Calculated properties

With r2SCAN+D4, we obtain for Pt2ThS4 in I4_1/a a K0 of 113 GPa.
Calculations on perovskite NdScO3(100) covered by cubic NbN(100) with r2SCAN+rVV10 yield a shortest film–substrate distance of 2.05 Å and an interfacial dipole of 0.155 eV.
With r²SCAN, we obtain for the Ba3NiIr2O9 (10-10) surface in P6_3/mmc (half a plane of Ba2Ni2 termination above O) a Δz of surface Ba (positive away from the slab center) of -0.13 Å and a Δz of surface Ni (positive away from the slab center) of -0.69 Å.
With r²SCAN, we obtain for Sr3UZr2N6 in C2/m (at a temperature of 300 K) (remark: metallic, and in good metals electrons carry most of the heat; the lattice part leaves out scattering by electrons, so may be too high) a lattice thermal conductivity κL of 7.1 W m⁻¹ K⁻¹, a phonon thermal conductivity of the isotopically pure crystal of 7.1 W m⁻¹ K⁻¹, a lattice thermal conductivity at a grain size of 100 nm of 4.8 W m⁻¹ K⁻¹, a lattice heat diffusivity of 3.0 mm²/s, a volumetric heat capacity at constant volume of 2.33 MJ/(m³ K) and a heat-capacity-weighted relative anharmonic linewidth (% of phonon frequency) of 2.2.
With r2SCAN+rVV10 with HSE06 band edges, we obtain for hexagonal Ti2AlC(0001) on top of cubic CdSe(110) (remark: this method failed a lab check: a barrier's change between two metals on one substrate) a Schottky barrier height for electrons of -0.15 eV and a Schottky barrier height for holes of 1.54 eV.
With r²SCAN, we obtain for Mg5AgAu2 in Pbam an imaginary part of the interband dielectric function at 0.5 eV of 130, an imaginary part of the interband dielectric function at 0.75 eV of 83, an imaginary part of the interband dielectric function at 1 eV of 49, an imaginary part of the interband dielectric function at 1.25 eV of 29, an imaginary part of the interband dielectric function at 1.5 eV of 15 and an imaginary part of the interband dielectric function at 2 eV of 9.2.
Calculations on BaCaV2Ni2Sb4 in C222 with AM05 (remark: doubtful: it includes the strain energy of another functional's geometry) yield an E_form of -0.34 eV per atom.
Calculations on Vac(B)–N(B) in h-boron nitride with PBE0 (remark: N_B–v_B(+2) may not be converged) yield a (2+/+) defect level above the top of the valence band of 1.52 eV.
With GGA-PBEsol, we obtain for SnTaO3 in C2 (under biaxial strain of -0.8% in the (100) plane) a cell volume per atom of 16.5 Å³ per atom. When unstrained SnTaO3 (Pm-3m) is measured, the volume is 11.68 Å³/atom (diffraction).
Calculations on RbNaAgBi in P2_1/m with r2SCAN shifted to the HSE06 gap + spin-orbit coupling yield a calculated onset energy in excess of the band gap Eg of 0.24 eV, a threshold energy for direct absorption of 10 per micrometer of 1.65 eV, an α_direct at λ = 589 nm of 34 per μm and an ideal solar cell efficiency for a 0.5 μm thick absorber with direct absorption only of 20.6 %.
With N12-SX, we obtain for Zn3STe2 in Cc a calculated VBM–CBM gap of 2.35 eV.
Calculations on monolayer α-In2Se3 (octahedral In down) on TiN(110) with r2SCAN+rVV10 with HSE06 band edges (remark: the sheet didn't stay whole; this method failed a lab check: a barrier's change between two contacts, against spectra) yield a Schottky barrier height for electrons of -0.056 eV and a Schottky barrier height for holes of 1.594 eV.